Task: give the experimental result for Bi4S2Te (R-3m, hexagonal axes, 21 atoms per cell, least-squares re-refinement of published X-ray powder data).
Answer: unit cell volume 619.6 Å³

Task: give the experimental result for Mn3Ge (tetragonal, I4/mmm, 8 atoms per cell).
Answer: unit cell volume 105.4 Å³

Q: What unit cell volume has been measured for UAl8Cu4 (CeMn4Al8 type, I4/mmm, Z = 2)?
A: 391.9 Å³.

Q: What unit cell volume has been measured for PbTe (rock salt, Fm-3m, Z = 4, 300 K)?
A: 267.5 Å³.

Q: What unit cell volume has been measured for CsPbBr3 (Pm-3m, Z = 1, diffraction)?
A: 202.3 Å³.

Task: give the experimental result for Al2FeO4 (Fd-3m, Z = 8, diffraction).
Answer: unit cell volume 542.5 Å³

Task: give the experimental result for Rb3Sb5O14 (Pbam, 88 atoms per cell, diffraction).
Answer: unit cell volume 1290 Å³

Q: What unit cell volume has been measured for C7H4S (P21/c, 48 atoms per cell, 123 K, diffraction)?
A: 529 Å³.